First-principles data

| Crystal | Space group | System | Method | Remark | Result | experiment |
|---|---|---|---|---|---|---|
| LaInO (101) surface | P4/nmm | - | r²SCAN+rVV10 | - | surface energy σ 0.74 J/m² | - |
| K3U2VTe6 | C2/m | - | r²SCAN+rVV10 | - | average volume per atom 34.3 Å3/atom | - |
| Ti6C3S2 | C2/m | -2% biaxial strain in the (100) plane | HSE06 | - | electronic density of states near the Fermi level (within about 0.4 eV) 0.354 states/eV per atom; E(ε) − E(0) 10.52 meV/atom; direction-averaged in-plane stress σip (positive for tension) -6.642 GPa | - |
| GaAl2PAs2 | Immm | - | HSE06 | - | electronic density of states near the Fermi level (within about 0.2 eV) 0.320 states/eV per atom; Voigt–Reuss–Hill shear modulus 44.76 GPa; Young's modulus (Voigt–Reuss–Hill average) 116.0 GPa; VRH Poisson's ratio 0.296; longitudinal sound speed in the polycrystalline material 5.693 km s⁻¹; vt (polycrystal) 3.064 km s⁻¹ | - |
| spinel ZnGa2O4 | Fd-3m | vacancy on the Ga sublattice (VGa) | r²SCAN with HSE06 band edges | - | zero-phonon line energy E_ZPL for capture of an electron by the defect with charge -2 1.76 eV; relaxation energy for electron capture in charge state -2 1.07 eV; average vibrational quantum for electron capture by a centre of charge -2 55 meV; Huang–Rhys factor (lower bound) for electron capture in the -2 charge state 19.6; classical barrier for nonradiative electron capture in the -2 charge state 0.11 eV; photoluminescence peak energy for radiative recombination of a conduction-band electron with the defect in charge state -2 0.69 eV | - |
| SrIn | I4/mmm | - | r2SCAN | - | elastic tensor component C11 63.4 GPa; elastic tensor component C12 10.4 GPa; elastic tensor component C13 21.8 GPa; elastic tensor component C33 47.0 GPa; elastic tensor component C44 21.8 GPa; elastic tensor component C66 21.6 GPa | - |
| KLiInI3 | P2_1/m | - | r²SCAN+rVV10 | - | abs(CQ) for Li 0.033 MHz; maximum lithium nuclear quadrupole resonance (NQR) frequency 0.018 MHz; principal EFG component Vzz at the In site -4.07 ×10²¹ V/m²; ηQ(In) 0.31; abs(CQ) for In 75.9 MHz; maximum indium nuclear quadrupole resonance (NQR) frequency 12.6 MHz | - |
| Na2CrF4 | P2_1/c | T = 300 K | r²SCAN+U | - | 50% thermal conductivity accumulation frequency at 100 nm grain size 73 1/cm; 90% thermal conductivity accumulation frequency at 100 nm grain size 245 1/cm | - |
| CoPd3Cu4 | Im-3m | - | r2SCAN | the magnetic order is undecided | maximum local magnetic moment 1.97 μ_B; μ_0M_s 0.00 T; magnitude of the spin polarisation of the Fermi-level density of states 0.00 %; ferromagnetic stabilization energy relative to the lowest competing magnetic order -3 meV per magnetic atom | - |
| BaIn(BF4)F2 | P1 | holes | r²SCAN with spin–orbit coupling | The holes are so heavy that they may hop rather than move in bands, which the calculation assumes | 300 K Seebeck coefficient when doped to 1e+18 carriers per cubic centimeter 724 uV/K; 300 K Seebeck coefficient when doped to 1e+19 carriers per cubic centimeter 526 uV/K; 300 K Seebeck coefficient when doped to 1e+20 carriers per cubic centimeter 328 uV/K; 300 K Seebeck coefficient when doped to 1e+21 carriers per cubic centimeter 137 uV/K | - |
| C7H8Cl2O4 | C2 | at 8 GPa | HSE06+D3 | - | calculated lowest direct bandgap 5.151 eV | - |
| perovskite CaSnO3 | - | - | PBE+D3 | - | polycrystalline shear modulus G 80.1 GPa; polycrystalline elastic modulus E 204 GPa; isotropic Poisson ratio ν 0.274; elastic constant C11 278 GPa; elastic constant C12 92.4 GPa; elastic constant C13 109 GPa | shear modulus = 88 GPa (powder, ultrasonic interferometry) |
| TaW2MoN4 | Pmm2 | - | PBEsol | - | Debye temperature (elastic) 572.6 K | - |
| Ti3VO7 | P1 | statistically disordered mixed crystal | r²SCAN+U | - | enthalpy of formation -3.09 eV per atom | - |
| BaMg2P2 | P-3m1 | hole transport | HSE06 with spin–orbit coupling | - | 600 K Seebeck coefficient when doped to 1e+18 carriers per cubic centimeter 661 uV/K; 600 K Seebeck coefficient when doped to 1e+19 carriers per cubic centimeter 463 uV/K; 600 K Seebeck coefficient when doped to 1e+20 carriers per cubic centimeter 272 uV/K; 600 K Seebeck coefficient when doped to 1e+21 carriers per cubic centimeter 115 uV/K | - |
| Y3Au3Sb4 | I-43d | - | r2SCAN | - | nearest-neighbour bond length d(Au–Sb) 2.78 Å; nearest-neighbour bond length d(Y–Au) 3.03 Å | - |
| Y4PtIn (110) surface | F-43m | - | r2SCAN | - | surface energy σ 1.20 J/m² | - |
| ilmenite CdSnO3 | - | Re-for-Cd substitution (ReCd), 1/8 substitution | r2SCAN | - | substitutional energy 3.63 eV | - |
| BaCa4Mg | P4/mmm | - | r2SCAN | - | plasma frequency ωp 2.99 eV; rms band velocity at the Fermi level 4.23 ×10⁵ m/s; interconnect figure of merit ρλ 27.1 ×10⁻¹⁶ Ω m²; plasma frequency along the direction where it is lowest 1.79 eV; maximum plasma energy ħω_p 3.43 eV; ρλ product along the best axis 21.2 ×10⁻¹⁶ Ω m² | - |
| AuSnAs2 | C2/m | - | r2SCAN | - | CIE 1976 lightness 79; CIELAB a* 2; CIE b* 0.00; chroma C* 2 | - |
| Ti4IrAg | P4/mmm | at a pressure of 4 GPa | PBEsol | - | min. optical phonon freq. at Γ (imag. as negative) 91.05 1/cm | - |
| Gd(OH)Se | P2_1/m | - | r2SCAN | - | abs(CQ) for O 6.80 MHz; maximum oxygen nuclear quadrupole resonance (NQR) frequency 2.04 MHz; principal EFG component Vzz at the H site 4.04 ×10²¹ V/m²; ηQ(H) 0.01; abs(CQ) for H 0.279 MHz; maximum hydrogen nuclear quadrupole resonance (NQR) frequency 0.210 MHz | - |
| Sc2Mg2PtAuZn2 | P-4m2 | - | r2SCAN | - | wavelength of the dip in R(λ) 460 nm; dip reflectivity R_dip 34 % | - |
| MgNa2SnTe4 | I-4 | - | r2SCAN | doubtful: it relaxed to a cell whose proportions differ from the given one's by over 8% | Debye temperature (elastic) 117.7 K | - |
| PuB12 | Fm-3m | - | r2SCAN | - | average QTAIM charge of Pu 1.67 e; average QTAIM charge of B -0.14 e | - |
| IrAsS4 | C2/m | negative charge carriers (e⁻) | r²SCAN with spin–orbit coupling | The undoped crystal's own electrons and holes change the coefficient by 10 μV/K or more up to 10¹⁹ per cm³ at 600 K and up to 10¹⁹ at 900 K, and the second set's often at heavier doping and lower temperature too. Those values hang on the gap, and on giving electrons and holes the same relaxation time. r2SCAN usually makes a gap too narrow. HSE06 gives these bands a gap of 0.91 eV | 300 K Seebeck coefficient when doped to 1e+18 carriers per cubic centimeter -343 uV/K; 300 K Seebeck coefficient when doped to 1e+19 carriers per cubic centimeter -160 uV/K; 300 K Seebeck coefficient when doped to 1e+20 carriers per cubic centimeter -47 uV/K; 300 K Seebeck coefficient when doped to 1e+21 carriers per cubic centimeter -33 uV/K | - |
| cubic antiperovskite Ca3SbN | - | - | r2SCAN | - | energy separation ΔE to the next valence band 0.00 eV | - |
| BaSrC4 | Cmmm | - | Meep, on r²SCAN with the gap of HSE06 | - | polarization extinction ratio (PER) of the wire grid at 193 nm 14.1 dB; transmittance of the wire-grid polariser at a wavelength of 193 nm 46 % | - |
| Ba6Te3SeS2 | C2/m | - | r²SCAN+rVV10 | - | K/μ 1.74; longitudinal sound velocity 3.69 km s⁻¹; transverse wave speed cT 2.10 km s⁻¹; vm 2.33 km s⁻¹; Debye temperature 206 K; κL,min 0.39 W m-1 K-1 | - |
| CsRbPb2Br6 | P4/mmm | - | r2SCAN | - | hole conductivity effective mass (directional harmonic mean) 0.174 m_e | - |
| KBe5Al4B11O28 | P2 | - | r2SCAN | - | net spin moment 0.00 μ_B/atom | - |
| Ag2ZnSiS4 | Pmn21 | - | r2SCAN | - | elastic shear modulus 20.6 GPa; Young modulus 56.0 GPa; negative ratio of transverse to axial strain 0.36; calculated density 4.37 g cm⁻³; bulk modulus −V(∂P/∂V) 66.1 GPa; universal anisotropy 0.53 | Ag2ZnSiS4 (monoclinic, Pc): density = 4.366 g/cm³ (calculated from X-ray cell) |